DFT results

NbB2 (space group P63/mmc) by PBEsol+DMFT → largest lasting moment of a d shell in the paramagnet 0.000 μB, largest instantaneous moment of a d shell 1.678 μB, mass enhancement of the quasiparticles 1.062
SiS0.222Se1.778 (space group Ibam), random mixed crystal by r2SCAN+rVV10 → formation energy -0.52 eV/atom
Sr2Sn2AsP (space group P4mm) by PBEsol with spin–orbit coupling → resistivity rise at 300 K 0.34 % per K, resistivity at 77 K 8.5 μΩ cm, resistivity of 8nm wire along best of three axes at 300 K 57 μΩ cm, current weighted mean free path at 300 K 7.0 nm, Drude lifetime at 300 K 7.8 fs, electronic thermal conductivity by Wiedemann Franz at 300 K 19 W/(m K)
Rb3K3Te2SSe3 (space group R3) by r2SCAN+D3(BJ)-ATM (remark: doubtful) → static dielectric constant 5.9
CaMgSi (space group Pnma) by DFT (r2SCAN) → hole mass (along a) 0.17 m_e, hole mass (along c) 0.51 m_e, hole mass (along b) 0.96 m_e
CrNb2S6 (space group C2/m) by r2SCAN+rVV10 → plasma frequency 2.64 eV, rms Fermi velocity 4.26 ×10⁵ m/s, resistivity times mean free path 31.3 ×10⁻¹⁶ Ω m², lowest plasma frequency 1.01 eV, highest plasma frequency 3.79 eV, resistivity times mean free path along best axis 15.5 ×10⁻¹⁶ Ω m²
BaSn2 (space group P-3m1), free carriers (electrons) by HSE06 with spin–orbit coupling → Seebeck coefficient at 900 K (doping 1e+18 per cm³) -2 μV/K, Seebeck coefficient at 900 K (doping 1e+19 per cm³) -10 μV/K, Seebeck coefficient at 900 K (doping 1e+20 per cm³) -89 μV/K, Seebeck coefficient at 900 K (doping 1e+21 per cm³) -105 μV/K
half-Heusler TaFeSb (space group F-43m) by DFT (r2SCAN) → density 11.51 g/cm³, energy above competing phases -55 meV/atom, cohesive energy 5.24 eV/atom
Ti2O3 (space group P-1) by r2SCAN+U → density 4.40 g/cm³ [expt.: Ti2O3 (trigonal, R-3c): density 4.6 g/cm³]
Rb8AuI4Br3 (space group R-3m) by r2SCAN+rVV10 → field gradient Vzz (Br) -1.34 ×10²¹ V/m², field gradient's asymmetry (Br) 0.02, quadrupole coupling size (Br) 10.0 MHz, highest NQR line (Br) 5.01 MHz
InGa3Sn (space group P-1) by DFT (r2SCAN) → elastic constant (C24) 14.4 GPa, elastic constant (C25) 1.6 GPa, elastic constant (C26) -7.2 GPa, elastic constant (C34) -0.3 GPa, elastic constant (C35) 1.1 GPa, elastic constant (C36) 0.4 GPa
Y3GaO6 (space group Cmc21), (001) in-plane biaxial strain of +2% by LMBJ → calculated smallest direct gap 5.999 eV [expt.: unstrained Y3GaO6 (Cmc21): band gap 5.49 eV (powder, UV-visible absorption)]
In3Ga2P5 (space group I-4m2) by hybrid DFT (HSE06) → calculated smallest direct gap 1.686 eV
NaNpO(PO4) (space group C2/c) by r2SCAN shifted to the HSE06 gap → refractive index at 589 nm (nearly perpendicular to the bc plane) 1.68, refractive index at 589 nm (along b) 1.71, refractive index at 589 nm (at 3° from c) 1.93
C24H28F10N2O6 (space group P-1) by r2SCAN+rVV10 → mean Bader basin volume (C) 7.6 Å³, mean Bader basin volume (H) 6.0 Å³, mean Bader basin volume (O) 13.1 Å³, mean Bader basin volume (N) 16.6 Å³, mean Bader basin volume (F) 15.8 Å³
RhSc electrode on amorphous ZrO2 by DFT (r2SCAN) (remark: a learned potential made the glass) → work function of the parted electrode 3.249 eV, unrelaxed work of separation 3.554 J/m²
YP5O14 (space group C2/c), F replacing O (F(O)), 8f lattice site located at 0.08, 0.07, 0.09 by hybrid DFT (HSE06) → transition level above valence band (+1/-1) 4.44 eV, transition level below conduction band (+1/-1) 3.06 eV
amorphous Hf60Y40 oxide by r2SCAN+rVV10 (remark: a learned potential made the glass; this method failed its lab check; its conductivities tend to be low) → Allen-Feldman thermal conductivity (100 K) 0.439 W/(m K), Allen-Feldman thermal conductivity (150 K) 0.600 W/(m K), Allen-Feldman thermal conductivity (200 K) 0.717 W/(m K), Allen-Feldman thermal conductivity (250 K) 0.799 W/(m K), Allen-Feldman thermal conductivity (400 K) 0.926 W/(m K), Allen-Feldman thermal conductivity (500 K) 0.964 W/(m K)
C10H8CdN2O2S2 (space group P21/c) by r2SCAN+rVV10 → formation energy -0.07 eV/atom
La2CuSbSe5 (space group Pnma) by r2SCAN+rVV10 → bulk modulus 57 GPa
Ba6Sc2Al4O15 (space group P2/c), interstitial H, in the growth that favours it most by r2SCAN with HSE06 band edges (remark: further charges may be stable) → formation energy with Fermi level at valence band top (charge +1) -2.05 eV, formation energy with Fermi level at valence band top (charge -1) 4.67 eV
NaBrF2 (space group R-3m), at 5 GPa by DFT-PBEsol → hole mass (harmonic mean over directions) 0.979 m_e
Hf2GaN (space group P63/mmc) by DFT (r2SCAN) → electron phonon coupling lambda 0.39, three lowest branches share of lambda 28 %, superconducting temperature 0.29 K, superconducting temperature anisotropic 0.42 K, superconducting temperature by McMillan's formula 0.32 K, superconducting temperature by Allen and Dynes formula 0.33 K
chalcopyrite AgAlTe2 by hybrid DFT (HSE06) → calculated band gap 2.08 eV [expt.: band gap 2.27 eV (chalcopyrite, 300 K)]